Simulation summary

Rb3AuSi4 (Pmmn), at 300 K by r2SCAN → a-axis κ$_{ph}$ within one 100 nm crystallite 0.46 W/mK, intragrain lattice thermal conductivity along b for a grain size of 100 nm 0.33 W/mK, lattice contribution to the thermal conductivity along c within one grain of size 100 nm 0.71 W/mK
chalcopyrite copper gallium sulfide, temperature: 300 by PBEsol → κ$_L$ along the c axis at 300 K from the phonon BTE with PBEsol 15.53 W/mK [lab value: thermal conductivity = 9.3 W/(m K) (295 K)]
tetragonal Ni$_2$RhZn (I4/mmm, #139) by r2SCAN → zz component of the Zn electric-field-gradient tensor in its principal axis system 2.91 ×10²¹ V/m², asymmetry parameter of the electric field gradient at Zn 0.00, Zn NQCC (absolute value) 8.59 MHz, highest pure quadrupole resonance frequency of zinc 2.58 MHz
tetragonal KRh$_2$P$_2$ (I4/mmm, #139) by r2SCAN → ρλ figure of merit along the worst transport axis 324 ×10⁻¹⁶ Ω m²
orthorhombic RbOH·H$_2$O (Cmc2$_1$, #36) by r2SCAN (remark: without LO-TO splitting) → highest Γ-point phonon frequency 3705 1/cm
tetragonal PrMnGe (P4/nmm, #129) by r2SCAN (remark: 4f moments left out) → d ln M/d ln V 0.41, modulus of hydrostatic compression 73.7 GPa
Ti2Pd2Sn (R-3m) by r2SCAN → mean atoms-in-molecules (AIM) basin volume for Ti 11.8 Å3, mean atoms-in-molecules (AIM) basin volume for Pd 19.6 Å3, mean atoms-in-molecules (AIM) basin volume for Sn 20.3 Å3
half-Heusler HfPdSn by r2SCAN → volumetric mass density 10.60 g/cm3, energy above the convex hull of competing phases -172 meV atom⁻¹, cohesive energy per atom 5.35 eV atom⁻¹
tetragonal Y$_4$MgAu$_5$ (P4/mmm, #123) by r2SCAN → zz component of the Mg electric-field-gradient tensor in its principal axis system -0.14 ×10²¹ V/m², asymmetry parameter of the electric field gradient at Mg 0.00, Mg NQCC (absolute value) 0.677 MHz, highest pure quadrupole resonance frequency of magnesium 0.203 MHz
tetragonal MgHfIr$_2$ (P4/mmm, #123) by r2SCAN → free-carrier plasma energy without interband screening 2.84 eV, smallest principal value of unscreened ħω_p 2.34 eV, first (lowest) plasmon energy 16.68 eV, LSPR quality factor −ε′/ε″ (λ = 633 nm) 0.03, opaque-surface solar absorptance α$_{sol}$ 42 %, luminous transmittance of a 10 nm thick film 21 %
Ba2Pd4BiAs3 (P-4m2) by r2SCAN → optical dielectric constant (real part, 633 nm) -5.5, dielectric loss factor ε″ at 633 nm wavelength 7.1
monoclinic BaSn$_3$S$_6$ (P2$_1$/m, #11) by r2SCAN+rVV10 → bulk-to-shear modulus ratio 1.99, longitudinal wave speed c$_L$ 4.27 km s⁻¹, speed of sound (transverse waves) 2.34 km s⁻¹, Debye velocity 2.61 km s⁻¹, T$_{Debye}$ 268 K, amorphous limit of the lattice thermal conductivity 0.59 W/mK
orthorhombic CuPSe (Pnma, #62), at 300 K by r2SCAN (remark: metallic, and in good metals electrons carry most of the heat; the lattice part leaves out scattering by electrons, so may be too high) → lattice heat conductivity 6.8 W/mK, κ$_L$ (isotopically pure) 6.9 W/mK, polycrystalline lattice thermal conductivity (100 nm grain size) 4.0 W/mK, lattice contribution to the thermal diffusivity 3.5 mm²/s, isochoric heat capacity per unit volume 1.96 MJ/(m³ K), anharmonic phonon linewidth as a percentage of phonon frequency (weighted by heat capacity) 1.6
rhombohedral CdMn$_2$TiO$_6$ (R3, #146) by r2SCAN+U shifted to the HSE06 gap → computed E$_{onset}$ − E$_g$ 0.22 eV, direct-transition absorption onset at α = 10 × 10⁴ cm⁻¹ 2.09 eV, 589 nm absorption coefficient due to k-conserving transitions 13 per μm, ideal solar cell efficiency η (thickness L = 0.5 μm, direct absorption) 18.5 %
Rb3Ac2BiS6 (C2/m) by r2SCAN+rVV10 → Rb 4p orbital occupancy per atom 6.0, Rb 4p-band center vs. VBM (occupied states) -9.88 eV, Bi 6s orbital occupancy per atom 2.0, Bi 6s-band center vs. VBM (occupied states) -9.14 eV, Bi 6p orbital occupancy per atom 2.1, Ac 6d orbital occupancy per atom 1.8
monoclinic Lu$_2$AlNbO$_7$ (Cm, #8), -0.8% biaxial strain in the (001) plane by vdW-DF-cx (remark: doubtful) → conduction-band effective mass 2.52 m_e